Formula & Space group & System & Method & Volume [Å³/atom] & measured \\
\hline
MoVW2 & F-43m & - & HSE06 & 15 & - \\
TaMo5 & Cmmm & at 5 GPa & r²SCAN+D3(BJ)-ATM & 16 & - \\
C2H6O2N4 & P21/c & - & r²SCAN+rVV10 & 8 & volume = 8.79 Å³/atom (293 K, diffraction) \\
Mn3CuAl4 & Pmmm & - & PBEsol & 12 & - \\